We ran r²SCAN on Sc4Mg5Ag2 in P2/m and found that its permittivity at 633 nm (ε1) is -8.1 and its permittivity at 633 nm (ε2) is 14. We ran r²SCAN on B$_{2}$Fe$_{4}$Sc in Cmmm, orthorhombic and found that its width of hyperbolic range is 0.00 eV and its mean interband ε2 from 800 to 2500 nm is 47. We ran r²SCAN on Ag$_{2}$CdSiTe$_{4}$(010) in Pc, monoclinic and found that its surface ionization energy is 5.39 eV. When Br$_{2}$Hg$_{5}$O$_{4}$ in Ibam, orthorhombic is calculated with r²SCAN, the lattice constant a is 6.247 Å, the lattice constant b is 12.06 Å and the lattice constant c is 11.68 Å. When it is measured, a = 6.185, b = 11.888, c = 11.746 Å (diffraction, on the paper's own axes). When Ca2MoInN in P4/mmm is calculated with PET-OMat-S (machine-learned potential) (remark: without LO-TO splitting), the top optical phonon is 451 cm⁻¹. When BiO$_{2}$SeY in P2$_{1}$/m, monoclinic is calculated with r²SCAN, the elastic constant (C11) is 132 GPa, the elastic constant (C12) is 57.4 GPa, the elastic constant (C13) is 55.6 GPa, the elastic constant (C22) is 151 GPa, the elastic constant (C23) is 69.5 GPa and the elastic constant (C33) is 154 GPa. When K$_{3}$O$_{8}$P$_{2}$Sr in C2/m, monoclinic is calculated with r²SCAN, the energy above hull is 69 meV/atom, the cohesive energy is 4.94 eV/atom and the density is 2.99 g/cm³. We ran r2SCAN+U on As$_{4}$Cu$_{3}$K$_{2}$O$_{12}$ in C2/m, monoclinic and found that its energy above hull is 0.0 meV/atom and its density is 4.29 g/cm³. When BaSrCaB$_2$O$_6$ in Cm is calculated with MACE-MPA-0 (machine-learned potential), the energy of formation is -3.00 eV per atom. We ran r2SCAN + spin-orbit coupling on AgAsPtS$_{2}$ in Cmc2$_{1}$, orthorhombic (remark: The undoped crystal's own electrons and holes change the coefficient by 10 μV/K or more up to 10¹⁸ per cm³ at 300 K, up to 10¹⁹ at 600 K and up to 10²⁰ at 900 K, and the second set's often at heavier doping and lower temperature too. Those values, of which some even have their sign reversed, hang on the gap, and on giving electrons and holes the same relaxation time. r2SCAN usually makes a gap too narrow. HSE06 gives these bands a gap of 0.69 eV) and found that its undoped conductivity over relaxation time (c, 300 K) is 0.027 ×10¹⁸ per Ω m s, its undoped conductivity over relaxation time (c, 600 K) is 0.54 ×10¹⁸ per Ω m s and its undoped conductivity over relaxation time (c, 900 K) is 2.0 ×10¹⁸ per Ω m s. When SbSc$_{4}$SeTe$_{2}$ in P2/m, monoclinic is calculated with r²SCAN, the interband ε2 (3 eV) is 7.6 and the interband ε2 (5 eV) is 7.5. When AlCu$_{2}$Ga$_{2}$NiTi$_{3}$ in Amm2, orthorhombic is calculated with PBEsol, the energy of formation is -0.42 eV per atom. We ran r²SCAN on GaLaOSe$_{2}$(110) in Pca2$_{1}$, orthorhombic (LaSe-terminated, with Ga beneath, from the bulk band edges) and found that its surface electron affinity is 3.22 eV. When B on Be's site next to a vacancy of O in wurtzite BeO in P63mc is calculated with HSE06 (remark: B_Be–v_O(-3) can rearrange into a lower defect; B_Be–v_O can rearrange into a lower defect), the metastable transition level above valence band (-2/-3) is 7.63 eV and the metastable transition level below conduction band (-2/-3) is 1.95 eV. When wurtzite SZn is calculated with rVV10, the energy of formation is -0.86 eV per atom. In experiments on SZn (phase not stated), the formation enthalpy is -206 kJ/mol (298 K). We ran r2SCAN-L on AuInPd$_{2}$ in P4/mmm, tetragonal and found that its density of states within about 0.2 eV of the Fermi level is 0.175 states/eV per atom and its mean Fermi velocity is 5.867 10⁵ m/s. We ran r²SCAN on VMnIr2 in P4/mmm and found that its magnetisation is 0.40 T and its spin polarisation at Fermi level is -45 %. We ran r²SCAN on Cu$_{2}$Mn$_{3}$Se$_{4}$ in P$\bar{4}$3m, cubic and found that its magnetisation with spins free to turn is 0.00 T and its net moment per magnetic atom with spins free to turn is 0.00 μB. We ran HSE06 + spin-orbit coupling on n-type carriers in 21R-CSi in R3m, rhombohedral and found that its highest power factor over relaxation time (with a coefficient of at least 100 microvolt per K, 900 K) is 39 ×10¹⁰ W/(m K² s). When Ta14WFe in Cmmm is calculated with r²SCAN, the field gradient Vzz (W) is 16.1 ×10²¹ V/m², the field gradient's asymmetry (W) is 0.48, the field gradient Vzz (Fe) is 0.53 ×10²¹ V/m² and the field gradient's asymmetry (Fe) is 0.46. When NaO$_{6}$Sr$_{3}$Ta in R$\bar{3}$c, rhombohedral is calculated with r2SCAN+rVV10, the energy of formation is -3.11 eV per atom. When hole-type charge carriers in GeSi$_{2}$Sn in I$\bar{4}$2d, tetragonal is calculated with r2SCAN + spin-orbit coupling (remark: The undoped crystal's own electrons and holes change the coefficient by 10 μV/K or more up to 10¹⁹ per cm³ at 900 K, and the second set's often at heavier doping and lower temperature too. Those values hang on the gap, and on giving electrons and holes the same relaxation time. r2SCAN usually makes a gap too narrow. HSE06 gives these bands a gap of 0.97 eV), the highest power factor over relaxation time (with a coefficient of at least 100 microvolt per K, 300 K) is 7.0 ×10¹⁰ W/(m K² s) and the highest power factor over relaxation time (with a coefficient of at least 100 microvolt per K, 600 K) is 28 ×10¹⁰ W/(m K² s). We ran PBEsol+DMFT on substitutional iron on the cobalt site in CoCrMn$_{2}$ in Fm$\bar{3}$m, cubic (1/8 substitution) and found that its largest lasting moment of a d shell in the paramagnet is 2.815 μB and its largest instantaneous moment of a d shell is 3.216 μB. We ran r²SCAN on SiTe$_{2}$ in Fd$\bar{3}$m, cubic and found that its density is 5.697 g/cm³, its mean distance to the nearest neighbour is 2.733 Å, its lattice constant a is 10.97 Å and its mean distance from the Si site to its 6 nearest neighbours is 2.733 Å. In the lab, SiTe2 (phase not stated) shows a density of 4.39 g/cm³.